Crystal	Symmetry	Theory	on-site magnetic moment m_Yb [Bohr magnetons]	on-site magnetic moment m_O [Bohr magnetons]	expt.
LiYbO2	I41/amd	r²SCAN	0.94	0.03	ordered moment = 1.26 μB (tetragonal, stretched diamond Yb lattice, for Yb, 0.27 K, neutron powder diffraction)